Calculated properties

the zinc beryllium selenide ZnBe2Se3 (Cc) (T/K = 600) was studied in r2SCAN meta-GGA, where its median free path (heat carriers) equals 82 nm, its median speed (heat carriers) equals 2.7 km/s and its median lifetime (heat carriers) equals 29 ps.
Within r2SCAN+rVV10, YPt3(100) (Pm-3m) on top of Cr(100) (Im-3m) is found to have a work of separation of 5.08 J/m², a shortest distance across of 2.66 Å and a contact potential of 1.50 eV.
Within HSE06 hybrid DFT, a Ce-for-Li substitution (Ce_Li) in ferroelectric lithium metaniobate (remark: further charges may be stable) is found to have a transition level above valence band (+4/+3) of 0.54 eV, a transition level below conduction band (+4/+3) of 4.59 eV, a transition level above valence band (+3/+2) of 2.88 eV, a transition level below conduction band (+3/+2) of 2.24 eV, a transition level above valence band (+2/+1) of 4.33 eV and a transition level below conduction band (+2/+1) of 0.80 eV.
Within HSE06 hybrid DFT, CsRbHBr3 (Cmcm) is found to have a calculated band gap of 5.12 eV.
Cs3U2SCl10 (I4/mmm) was studied in r2SCAN+U, where its electron mass (in the ab plane) equals 29 m_e and its electron mass (along c) equals 4.2 m_e.
Within r2SCAN+U, the copper tantalum oxide Cu9Ta16O48 (Fmmm) is found to have a magnetisation of 0.095 T and a spin polarisation at Fermi level of -100 %.
Within DFT (PBEsol), Al6P5As (P3m1) (under 0.5 GPa pressure) is found to have a lowest optical phonon at the zone centre (negative if imaginary) of 54.63 cm⁻¹, a mean lattice thermal conductivity at 300 K of 44.31 W/(m K), a lattice thermal conductivity across the c axis at 300 K of 53.27 W/(m K) and a mean lattice thermal conductivity at 300 K with a single isotope of each element of 44.31 W/(m K).
Within r2SCAN+rVV10, the cadmium gold gallium telluride Cd2AuGaTe4 (I-42m) is found to have an electron effective mass of 0.06 electron masses.
Al4GeO8 (C2/m) was studied in r2SCAN meta-GGA, where its electronic permittivity by r2SCAN equals 3.03.
Within HSE06 hybrid DFT, GeIBr (P3m1) is found to have a calculated least direct gap of 2.84 eV, a calculated band gap with spin-orbit coupling of 2.64 eV and a calculated least direct gap with spin-orbit coupling of 2.69 eV.
the Fe-Al compound Fe5Al3 (Im-3m) ((001) plane strained biaxially by +1%) was studied in HSE06 hybrid DFT, where its density of states within about 0.2 eV of the Fermi level equals 0.232 states/eV per atom, its spin polarisation near the Fermi level equals -0.49 % and its largest spin moment on one atom equals 3.030 μB.
the yttrium bismuth arsenide Y5Bi4As (I4/mmm) was studied in r2SCAN+rVV10, where its states at Fermi level with spin-orbit coupling equals 0.15 per eV per atom.
olivine-type LiScSiO4 was studied in r2SCAN+rVV10, where its volume equals 10.6 Å³ per atom. As measured, it has a volume of 10.70 Å³/atom (diffraction).
Ti5AlSn3 (P63/mcm) was studied in r2SCAN meta-GGA, where its formation energy equals -0.43 eV per atom.
CaS(100) (Fm-3m) on top of CuAlO2(10-10) (P63/mmc) was studied in r2SCAN+rVV10, where its work of separation equals 0.479 J/m², its shortest distance across equals 2.35 Å and its interface dipole equals 0.0633 eV.
Within r2SCAN + SOC, holes in Y-Nb-Pt-Sn compound YNbPt2Sn2 (Pmn21) (remark: The undoped crystal's own electrons and holes change the coefficient by 10 μV/K or more up to 10¹⁸ per cm³ at 600 K and up to 10¹⁹ at 900 K, and the second set's often at heavier doping and lower temperature too. Those values, of which some even have their sign reversed, hang on the gap, and on giving electrons and holes the same relaxation time. HSE06 gives these bands a gap of 0.93 eV) is found to have a highest power factor over relaxation time (300 K) of 6.4 ×10¹⁰ W/(m K² s), a highest power factor over relaxation time (600 K) of 12 ×10¹⁰ W/(m K² s) and a highest power factor over relaxation time (900 K) of 19 ×10¹⁰ W/(m K² s).
Cs2AcBiSe4 (P2/m) was studied in r2SCAN+rVV10 shifted to the HSE06 gap, where its refractive index at 589 nm (nearly perpendicular to the ab plane) equals 2.64, its refractive index at 589 nm (at 5° from a) equals 2.81 and its refractive index at 589 nm (along b) equals 2.95.
Within r2SCAN meta-GGA, Y8BSe3S4 (R-3m) is found to have a colour CIELAB (L*) of 64, a colour CIELAB (a*) of 5, a colour CIELAB (b*) of 26 and a colour CIELAB (C*) of 27.
Within AFQMC, GaAl2BP4 (Pm) is found to have a cohesive energy of 4.271 eV/atom.
CsCl4F (C2/m) was studied in r2SCAN+rVV10, where its volume equals 32.1 Å³ per atom.
Within r2SCAN meta-GGA, the Sr-Pd-Sn compound SrPd2Sn (Pnma) is found to have a mean Bader charge (Sr) of 1.40 e, a mean Bader charge (Pd) of -0.78 e and a mean Bader charge (Sn) of 0.16 e.
Within SCAN+rVV10, Ir2Sn2SeS (Pc) ((010) plane strained biaxially by -1.2%) is found to have a calculated band gap of 0.71 eV.
Within r2SCAN meta-GGA, the calcium gallium germanide CaGa2Ge (Pnma) is found to have a nearest neighbours (Ga–Ga) of 2.48 Å, a nearest neighbours (Ga–Ge) of 2.55 Å and a nearest neighbours (Ca–Ga) of 3.07 Å.
Within r2SCAN meta-GGA, Er3Ni7B2 (P63/mmc) is found to have a formation energy of -0.55 eV per atom.